{"compound": "InAlN2", "space_group": "Pna21", "system": "electrons", "method": "HSE06+SOC", "highest power factor normalised by the relaxation time at 300 K [×10¹⁰ W/(m K² s)]": 2.0, "highest power factor normalised by the relaxation time at 600 K [×10¹⁰ W/(m K² s)]": 5.4, "highest power factor normalised by the relaxation time at 900 K [×10¹⁰ W/(m K² s)]": 9.7}
{"compound": "Sr2Ru2P2N", "space_group": "C2/m", "method": "DFT-r2SCAN", "ρ × λ (worst axis) [×10⁻¹⁶ Ω m²]": 53.7}
{"compound": "Ti2PtCuGa2 intermetallic", "space_group": "P-6m2", "method": "DFT-r2SCAN", "shortest Cu–Ga distance [Å]": 2.47, "shortest Pt–Ga distance [Å]": 2.47, "nearest-neighbour Ti–Ti distance [Å]": 2.80}
{"compound": "ordered AlAs0.5P0.5", "space_group": "I-42d", "method": "r²SCAN+SOC", "intrinsic carrier conc. (T = 900 K) [cm^-3]": 1.5e+15}
{"compound": "Ba5O4(OH)2", "space_group": "P-3m1", "method": "r²SCAN+rVV10", "heat of formation [eV per atom]": -2.46}
{"compound": "CePdGa", "space_group": "Pnma", "method": "DFT-r2SCAN", "net magnetization [Bohr magnetons per atom]": 0.36}
{"compound": "Lu2Cu2In intermetallic", "space_group": "P4/mbm", "method": "DFT-r2SCAN", "real part of the dielectric function at 633 nm": -3.6, "imaginary part of the dielectric function at 633 nm": 16}
{"compound": "WRu2Ni", "space_group": "P4/mmm", "method": "DFT (LDA)", "lowest zone-center optical phonon frequency (negative if imaginary) [cm^-1]": 130.2}
{"compound": "hexaboron monoxide (B6O)", "space_group": "R-3m", "method": "PBE+D3", "heat of formation [eV per atom]": -0.71}
{"compound": "ZnGa4Al15 intermetallic", "space_group": "P4/mmm", "method": "DFT-r2SCAN", "imaginary dielectric function ε_2 (interband only) at 0.5 eV": 199, "imaginary dielectric function ε_2 (interband only) at 0.75 eV": 81, "imaginary dielectric function ε_2 (interband only) at 1 eV": 32, "imaginary dielectric function ε_2 (interband only) at 1.25 eV": 19, "imaginary dielectric function ε_2 (interband only) at 1.5 eV": 27, "imaginary dielectric function ε_2 (interband only) at 2 eV": 28}
{"compound": "Li2CrTiO4", "space_group": "Pnma", "method": "r²SCAN+U", "energy above the convex hull [meV per atom]": 37, "mass density [g/cm^3]": 4.06}
{"compound": "Fm-3m NaBr (100) grown on P-62m SrP (10-10)", "method": "r²SCAN+rVV10 with HSE06 band edges", "valence band offset (NaBr relative to SrP) [eV]": -4.17, "conduction band offset (NaBr relative to SrP) [eV]": 0.0362}
{"compound": "silver(I) selenite (Ag2SeO3)", "space_group": "P2_1/c", "system": "holes", "method": "HSE06+SOC", "highest power factor normalised by the relaxation time at 300 K [×10¹⁰ W/(m K² s)]": 15, "highest power factor normalised by the relaxation time at 600 K [×10¹⁰ W/(m K² s)]": 27, "highest power factor normalised by the relaxation time at 900 K [×10¹⁰ W/(m K² s)]": 32}
{"compound": "BaCr2(P2O7)2", "space_group": "P-1", "method": "r²SCAN+U", "AFM–PM transition temperature T_N [K]": 7.9, "molecular-field ordering temperature [K]": 12, "paramagnetic Curie–Weiss temperature [K]": 3.5, "width of the magnon spectrum [meV]": 3.1, "maximum magnon velocity [km/s]": 0.71, "slowest magnon speed [km/s]": 0.34}
{"compound": "barium manganese zirconium oxide Ba3Mn2ZrO9", "space_group": "P6_3/mmc", "method": "r²SCAN+U", "root-mean-square displacement of Ba along one axis at 298 K [Å]": 0.077, "root-mean-square displacement of Mn along one axis at 298 K [Å]": 0.054, "root-mean-square displacement of Zr along one axis at 298 K [Å]": 0.055, "root-mean-square displacement of O along one axis at 298 K [Å]": 0.078}
{"compound": "strontium bismuth oxide Sr3Bi3O7", "space_group": "P2_1/m", "method": "r²SCANh", "volume [A^3/atom]": 19.6}
{"compound": "platinum digermanide (PtGe2)", "space_group": "Pnnm", "method": "DFT-r2SCAN", "Pt 5d partial density of states at the Fermi level per eV per Pt atom": 0.22, "Ge 4s partial density of states at the Fermi level per eV per Ge atom": 0.033, "Ge 4p partial density of states at the Fermi level per eV per Ge atom": 0.34}
{"compound": "Pd4BBi", "space_group": "C2/c", "method": "DFT-r2SCAN", "volume [A^3/atom]": 15.7}
{"compound": "RuB2", "space_group": "Pmmn", "method": "DFT-r2SCAN", "Drude plasma frequency [eV]": 3.6, "root-mean-square Fermi velocity [×10⁶ m/s]": 0.50, "N_↑(E_F) + N_↓(E_F) [per eV per atom]": 0.18, "electron-phonon coupling parameter λ_ep": 0.39, "electron–phonon transport coupling constant λ_tr": 0.41, "λ_tr-weighted median phonon energy [meV]": 24, "expt.": "electron–phonon coupling constant 0.45 (polycrystal, by McMillan's formula, McMillan formula)"}
{"compound": "zirconium dodecaboride (ZrB12)", "space_group": "Fm-3m", "system": "single point on the r2SCAN geometry", "method": "RPA", "bulk modulus B [GPa]": 236, "expt.": "bulk modulus 234 GPa (from elastic constants measured at low temperature)"}
{"compound": "BaCa2Mg2Sn2 intermetallic", "space_group": "R-3m", "system": "119Sn Mössbauer spectroscopy", "method": "DFT-r2SCAN", "tin isomer shift referenced to SnO2 or CaSnO3 [mm/s]": 1.80, "Sn quadrupole splitting [mm/s]": 0.41, "principal EFG component V_zz at the Sn site [×10²¹ V/m²]": -4.93, "EFG asymmetry parameter η at the Sn site": 0.00}
{"compound": "ordered Hg0.5Cd0.5Te", "space_group": "Cm", "method": "r²SCAN+rVV10", "energy above the convex hull [meV per atom]": 9, "cohesive energy per atom [eV per atom]": 2.10, "mass density [g/cm^3]": 6.80, "formation energy with SOC [eV per atom]": -0.334}
{"compound": "Cu6GaSn intermetallic", "space_group": "P-6m2", "method": "DFT-r2SCAN", "volume [A^3/atom]": 13.1}
{"compound": "titanium tin sulfide TiSnS4", "space_group": "P-3m1", "system": "+2.25% equibiaxial strain in (0001)", "method": "rev-vdW-DF2", "volume [A^3/atom]": 21.7}